First-principles data

[DFT-r2SCAN] barium praseodymium cobalt sulfide BaPr2CoS5 (I4/mcm, No. 140): isochoric heat capacity (50 K) = 72.0 J/(mol K), isochoric heat capacity (100 K) = 142.2 J/(mol K), isochoric heat capacity (200 K) = 193.5 J/(mol K), isochoric heat capacity (298 K) = 208.8 J/(mol K), isochoric heat capacity (600 K) = 220.5 J/(mol K), isochoric heat capacity (1000 K) = 223.2 J/(mol K)
[r²SCAN+rVV10] gamma-GeSe: isochoric heat capacity (50 K) = 18.6 J/(mol K), isochoric heat capacity (100 K) = 35.6 J/(mol K), isochoric heat capacity (200 K) = 45.4 J/(mol K), isochoric heat capacity (298 K) = 47.8 J/(mol K), isochoric heat capacity (600 K) = 49.4 J/(mol K), isochoric heat capacity (1000 K) = 49.6 J/(mol K) [experimental value: GeSe (Pnma): heat capacity = 11.949 cal/(mol K) (298 K)]
[DFT-r2SCAN] monoclinic Gd2O3 (C2/m): isochoric heat capacity (50 K) = 22.5 J/(mol K), isochoric heat capacity (100 K) = 51.0 J/(mol K), isochoric heat capacity (200 K) = 87.5 J/(mol K), isochoric heat capacity (298 K) = 104.0 J/(mol K), isochoric heat capacity (600 K) = 119.0 J/(mol K), isochoric heat capacity (1000 K) = 122.5 J/(mol K) [experimental value: heat capacity = 106.7 J/(mol K) (monoclinic, 298 K)]
[DFT-PBEsol] stannite BeCu2SnS4: lowest optical phonon at the zone centre (negative if imaginary) = 79.66 cm⁻¹, mean linear thermal expansion coefficient at 300 K = 7.460 10⁻⁶/K, mean Grüneisen parameter at 300 K = 0.937, heat capacity at constant pressure at 300 K = 175.20 J/(mol K), entropy at 298.15 K = 224.16 J/(mol K)
[r²SCAN+rVV10] příbramite (CuSbSe2) (Pnma, No. 62): isochoric heat capacity (50 K) = 42.8 J/(mol K), isochoric heat capacity (100 K) = 74.0 J/(mol K), isochoric heat capacity (200 K) = 91.6 J/(mol K), isochoric heat capacity (298 K) = 96.0 J/(mol K), isochoric heat capacity (600 K) = 98.8 J/(mol K), isochoric heat capacity (1000 K) = 99.6 J/(mol K)
[DFT-r2SCAN] tungsten nickel boride W3NiB3 (Cmcm, No. 63): energy above hull = 0.0 meV/atom, cohesive energy = 7.17 eV/atom, states at Fermi level = 0.28 per eV per atom, unenhanced Sommerfeld coefficient = 4.62 mJ/(mol K²), density = 14.85 g/cm³, formation energy with spin-orbit coupling = -0.425 eV/atom
[PBEsol+DMFT] W-Mo-Rh-Ag compound WMoRhAg (Pmmm, No. 47): electronic heat capacity coefficient γ = 10.800 mJ/(mol K²)
[DFT-r2SCAN] Ti-Rh-Zn-Al compound TiRh4Zn2Al (P4/mmm, No. 123): energy above hull = 0.0 meV/atom, cohesive energy = 4.99 eV/atom, states at Fermi level = 0.21 per eV per atom, unenhanced Sommerfeld coefficient = 4.00 mJ/(mol K²), density = 9.49 g/cm³
[DFT-r2SCAN] ordered SrS0.25Se0.75 (P4/mmm, No. 123): entropy at 298.15 K = 77.82 J/(mol K)
[r²SCAN+U] lithium manganese vanadium oxide LiMnVO4 (Cmcm, No. 63): isochoric heat capacity (50 K) = 15.4 J/(mol K), isochoric heat capacity (100 K) = 53.2 J/(mol K), isochoric heat capacity (200 K) = 104.3 J/(mol K), isochoric heat capacity (298 K) = 130.2 J/(mol K), isochoric heat capacity (600 K) = 159.6 J/(mol K), isochoric heat capacity (1000 K) = 168.7 J/(mol K)
[DFT-r2SCAN] Sr2RhAgC (P4/mmm): energy above hull = 81 meV/atom, cohesive energy = 4.09 eV/atom, states at Fermi level = 0.32 per eV per atom, unenhanced Sommerfeld coefficient = 3.80 mJ/(mol K²), density = 5.65 g/cm³
[PBEsol+DMFT] D022 NbAl3: electronic heat capacity coefficient γ = 1.648 mJ/(mol K²)
[PET-OMAD-S (machine-learned potential)] delafossite AgAlO2 (R-3m): lowest optical phonon at the zone centre (negative if imaginary) = 97.25 cm⁻¹, mean linear thermal expansion coefficient at 300 K = 7.589 10⁻⁶/K, thermal expansion coefficient across the c axis at 300 K = 9.644 10⁻⁶/K, thermal expansion coefficient along the c axis at 300 K = 3.480 10⁻⁶/K, mean Grüneisen parameter at 300 K = 1.317, heat capacity at constant pressure at 300 K = 74.76 J/(mol K)
[DFT-r2SCAN] Sr-Au-Al compound SrAu5Al2 (Immm, No. 71): energy above hull = 44 meV/atom, cohesive energy = 3.77 eV/atom, states at Fermi level = 0.33 per eV per atom, unenhanced Sommerfeld coefficient = 6.24 mJ/(mol K²), density = 11.51 g/cm³, formation energy with spin-orbit coupling = -0.522 eV/atom
[DFT-r2SCAN] lanthanum palladium germanide LaPd2Ge2 (I4/mmm, No. 139): energy above hull = 0.0 meV/atom, cohesive energy = 4.86 eV/atom, states at Fermi level = 0.52 per eV per atom, unenhanced Sommerfeld coefficient = 6.10 mJ/(mol K²), density = 8.48 g/cm³ [experimental value: Sommerfeld coefficient = 8.25 mJ/(mol K²) (below 5 K, by relaxation calorimetry, on a polycrystal)]
[r²SCAN+rVV10] amorphous Hf–Al–Ti–Y–O (11.2 at.% Hf, 10.9 at.% Al, 7.6 at.% Ti, 6.5 at.% Y and 63.8 at.% O) (remark: a learned potential made the glass): vibrational entropy at 300 K = 2.14 k_B per atom, zero-point energy = 74.4 meV/atom
[DFT-r2SCAN] La4CS3 (P2/c, No. 13): energy above hull = 4 meV/atom, cohesive energy = 5.93 eV/atom, states at Fermi level = 0.39 per eV per atom, unenhanced Sommerfeld coefficient = 7.28 mJ/(mol K²), density = 5.58 g/cm³
[DFT-r2SCAN] Sr3LaCd4 (P4/mmm): energy above hull = 2 meV/atom, cohesive energy = 2.05 eV/atom, states at Fermi level = 0.69 per eV per atom, unenhanced Sommerfeld coefficient = 13.04 mJ/(mol K²), density = 5.48 g/cm³
[r²SCAN+rVV10] SrCaMgSbP (Cmc21): vibrational entropy (50 K) = 18.5 J/(mol K), vibrational entropy (100 K) = 58.5 J/(mol K), vibrational entropy (200 K) = 124.5 J/(mol K), vibrational entropy (298 K) = 169.5 J/(mol K), vibrational entropy (600 K) = 254.0 J/(mol K), vibrational entropy (1000 K) = 317.0 J/(mol K)
[r²SCAN, harmonic, at constant volume] 211 MAX phase Zr2AlC, element: Al: harmonic heat capacity at 298 K by r2SCAN = 83.6 J/(mol K)
[DFT-r2SCAN] scandium iridium silicide ScIrSi (P-62m, No. 189): energy above hull = 50 meV/atom, cohesive energy = 6.46 eV/atom, states at Fermi level = 0.26 per eV per atom, unenhanced Sommerfeld coefficient = 1.86 mJ/(mol K²), density = 9.38 g/cm³, formation energy with spin-orbit coupling = -1.175 eV/atom
[DFT-r2SCAN] Sc-Zr-Ti compound ScZr4Ti (P-1, No. 2): energy above hull = 82 meV/atom, cohesive energy = 5.18 eV/atom, states at Fermi level = 0.80 per eV per atom, unenhanced Sommerfeld coefficient = 11.28 mJ/(mol K²), density = 5.60 g/cm³
[DFT-r2SCAN] hcp Al (P6_3/mmc, No. 194): energy above hull = 39 meV/atom, cohesive energy = 3.55 eV/atom, states at Fermi level = 0.39 per eV per atom, unenhanced Sommerfeld coefficient = 0.91 mJ/(mol K²), density = 2.80 g/cm³ [experimental value: Al (Fm-3m): cohesive energy = 3.34 eV per atom (0 K), density = 2707 kg/m³, or 2.707 g/cm³ (293 K); Al (phase not stated): Sommerfeld coefficient = 1.35 mJ/(mol K²) (low temperature, low-temperature heat capacity)]
[PBEsol+DMFT] Y-Ru-Ni compound Y3Ru2Ni (P4/mmm, No. 123), -1% equibiaxial strain in (110): electronic heat capacity coefficient γ = 5.820 mJ/(mol K²)
[DFT-r2SCAN] calcium rhodium palladium antimonide Ca2Rh4PdSb3 (P-4m2, No. 115): energy above hull = 54 meV/atom, cohesive energy = 4.45 eV/atom, states at Fermi level = 0.67 per eV per atom, unenhanced Sommerfeld coefficient = 15.9 mJ/(mol K²), density = 7.90 g/cm³, formation energy with spin-orbit coupling = -0.680 eV/atom
[DFT-r2SCAN] Dy2Ni12As7 (P-6): energy above hull = 0.0 meV/atom, states at Fermi level = 0.51 per eV per atom, unenhanced Sommerfeld coefficient = 25.4 mJ/(mol K²), density = 9.09 g/cm³
[PBEsol+DMFT] Ba2Mn2CoNiP4 (C222, No. 21): electronic heat capacity coefficient γ = 12.01 mJ/(mol K²)
[r²SCAN+rVV10] nickel palladium telluride Ni2PdTe3 (P2_1/m, No. 11): energy above hull = 51 meV/atom, cohesive energy = 3.85 eV/atom, states at Fermi level = 0.64 per eV per atom, unenhanced Sommerfeld coefficient = 9.06 mJ/(mol K²), density = 7.89 g/cm³, formation energy with spin-orbit coupling = -0.209 eV/atom
[DFT-r2SCAN] Li2MgSi (P-43m): isochoric heat capacity (50 K) = 10.8 J/(mol K), isochoric heat capacity (100 K) = 39.6 J/(mol K), isochoric heat capacity (200 K) = 74.0 J/(mol K), isochoric heat capacity (298 K) = 86.4 J/(mol K), isochoric heat capacity (600 K) = 96.4 J/(mol K), isochoric heat capacity (1000 K) = 98.4 J/(mol K)
[PET-OMAD-S (machine-learned potential)] marcasite FeTe2 (Pnnm), at 4.5 GPa: lowest optical phonon at the zone centre (negative if imaginary) = 106.7 cm⁻¹, mean linear thermal expansion coefficient at 300 K = 8.212 10⁻⁶/K, mean Grüneisen parameter at 300 K = 1.572, heat capacity at constant pressure at 300 K = 70.41 J/(mol K), entropy at 298.15 K = 92.94 J/(mol K) [experimental value: FeTe2 (Pnnm) at ambient pressure: heat capacity = 73.89 J/(mol K) (302.2 K), standard entropy = 100.3 J/(mol K) (298 K)]
[r²SCAN+rVV10] PtAlSe4 (P2/m): energy above hull = 63 meV/atom, cohesive energy = 4.02 eV/atom, states at Fermi level = 0.17 per eV per atom, unenhanced Sommerfeld coefficient = 2.40 mJ/(mol K²), density = 6.85 g/cm³, formation energy with spin-orbit coupling = -0.570 eV/atom
[DFT-r2SCAN] Ta-W compound Ta3W (P4/mmm, No. 123): lowest optical phonon at the zone centre (negative if imaginary) = 118.7 cm⁻¹, mean linear thermal expansion coefficient at 300 K = 5.875 10⁻⁶/K, mean Grüneisen parameter at 300 K = 1.717, heat capacity at constant pressure at 300 K = 100.04 J/(mol K), entropy at 298.15 K = 152.96 J/(mol K)